BaMgCu (space group P$\bar{6}$2m)
functional: r2SCAN meta-GGA
position of the reflectivity dip: 400 nm
R at the reflectance dip: 43 %

ordered Hg$_{0.25}$Zn$_{0.75}$O (space group Pmn2$_1$), electron transport
functional: r²SCAN + SOC
remark: The undoped crystal's own electrons and holes change the coefficient by 10 μV/K or more up to 10¹⁸ per cm³ at 300 K, up to 10¹⁹ at 600 K and up to 10¹⁹ at 900 K, and the second set's often at heavier doping and lower temperature too. Those values hang on the gap, and on giving electrons and holes the same relaxation time. r2SCAN usually makes a gap too narrow. HSE06 gives these bands a gap of 1.22 eV
Seebeck coefficient at 900 K and a carrier concentration of 1e+18 cm⁻³: -96 uV/K
Seebeck coefficient at 900 K and a carrier concentration of 1e+19 cm⁻³: -104 uV/K
Seebeck coefficient at 900 K and a carrier concentration of 1e+20 cm⁻³: -77 uV/K

2H beta-CuCNS, -3% uniaxial strain along [11-20]
functional: r2SCAN meta-GGA
m$_h$* (harmonic average over directions): 0.844 m_0
strain energy per atom: 1.903 meV per atom
σ$_{uniaxial}$ (tensile > 0): -1.137 GPa

calcite-type VBO3 (space group R-3c)
functional: BEEF-vdW
V/N: 9.2 Å3/atom
observed: volume 8.64 Å³/atom (diffraction)

CdSe (space group P6$_3$mc), Se self-interstitial
functional: r²SCAN+rVV10 with HSE06 band edges
number of unpaired spins in charge state +2: 0.00
number of unpaired spins in charge state +1: 1
number of unpaired spins in charge state 0: 0.00

NiCl2 (space group P63mc), sheet, 3 layers
functional: rVV10
cleavage energy: 0.31 J m-2

FeScF$_5$ (space group P2$_1$/c)
functional: r²SCAN+U
bulk modulus K: 37 GPa

ZnGaAlSe4 (space group I-4)
functional: r2SCAN meta-GGA
elastic tensor component C$_{11}$: 70.8 GPa
elastic tensor component C$_{12}$: 43.6 GPa
elastic tensor component C$_{13}$: 30.6 GPa
elastic tensor component C$_{33}$: 67.6 GPa
elastic tensor component C$_{44}$: 34.0 GPa
elastic tensor component C$_{66}$: 47.7 GPa

K$_2$Se$_2$ (space group P$\bar{6}$2m)
functional: r²SCAN+rVV10
average Bader volume per K atom: 23.1 Å³
average Bader volume per Se atom: 42.7 Å³

LiBaP (space group P63/mmc)
functional: r²SCAN+rVV10
√⟨u²⟩ per Cartesian component for Li at 0 K: 0.091 Å
√⟨u²⟩ per Cartesian component for Ba at 0 K: 0.041 Å
√⟨u²⟩ per Cartesian component for P at 0 K: 0.057 Å

CoPtP(001) surface (space group P4/nmm), no spin
functional: r2SCAN meta-GGA
surface energy σ: 1.15 J m-2

ordered CaTe$_{0.5}$S$_{0.5}$ (space group P6$_3$/mmc)
functional: HSE06 hybrid DFT
calculated direct band gap: 3.10 eV
bandgap calculated with spin–orbit coupling (SOC): 1.85 eV
calculated lowest direct energy gap with spin–orbit effects: 2.92 eV

C$_4$H$_8$N$_3$O$_3$P (space group P2$_1$)
functional: r²SCAN+rVV10
C 2p orbital occupancy per atom: 2.5
band center ε_2p − E$_{VBM}$ of occupied C states: -5.43 eV
H 1s orbital occupancy per atom: 0.6
band center ε_1s − E$_{VBM}$ of occupied H states: -6.38 eV
P 3p orbital occupancy per atom: 1.5
band center ε_3p − E$_{VBM}$ of occupied P states: -5.57 eV

MgNiSn (space group P4/nmm)
functional: r2SCAN meta-GGA
PDOS(E$_F$) of nickel 3d orbitals per eV per atom of Ni: 0.71
PDOS(E$_F$) of tin 5s orbitals per eV per atom of Sn: 0.050
PDOS(E$_F$) of tin 5p orbitals per eV per atom of Sn: 0.70

Na$_2$CdSnS$_4$ (space group C2), on the r2SCAN+rVV10 structure
functional: HSE06 with spin-orbit coupling
calculated bandgap: 2.97 eV

ZnBeTe$_2$ (space group P$\bar{4}$m2)
functional: r2SCAN meta-GGA
net magnetization: 0.00 μB/atom

ordered Mg$_{0.4}$Cd$_{0.6}$Te$_{0.2}$S$_{0.8}$ (space group I$\bar{4}$m2), Ag replacing Mg
functional: r²SCAN+rVV10, against HSE06's band edges
acceptor level position above E$_v$: 0.38 eV
depth ΔE of the deepest defect level from the closer of E$_c$ and E$_v$: 0.38 eV

C$_5$H$_5$CuN$_3$O$_6$ (space group C2/c)
functional: r²SCAN+rVV10
formation enthalpy: -0.43 eV atom⁻¹

MgPt7Ge2 (space group I4/mmm), (101) surface, ending in Pt over Mg and, on the other side, ending in Pt over Ge, Pt and Pt
functional: r2SCAN meta-GGA
mean surface excess energy per unit area: 1.68 J m-2
azimuthally averaged mean surface stress (tensile > 0): 1.5 N/m

film of Sc$_5$Sn$_3$ on 3C-SiC(110)
functional: r²SCAN with HSE06 band edges
remark: this method failed its lab check
n-type SBH: 0.39 eV
p-type SBH: 1.83 eV

LiZrPdGa (space group I$\bar{4}$m2)
functional: PET-OMat-S+D3(BJ) (machine-learned potential)
V/N: 15.3 Å3/atom

BaCaAuBi (space group F$\bar{4}$3m)
functional: HSE06 hybrid DFT
calculated bandgap: 0.63 eV

Cd$_2$Mg$_4$Se$_3$Te$_3$ (space group P3m1)
functional: r2SCAN meta-GGA
V/N: 30.5 Å3/atom

Zr$_2$CoN (space group Cmcm)
functional: r2SCAN meta-GGA
NN Zr–N separation: 2.21 Å
shortest Co–Co distance: 2.32 Å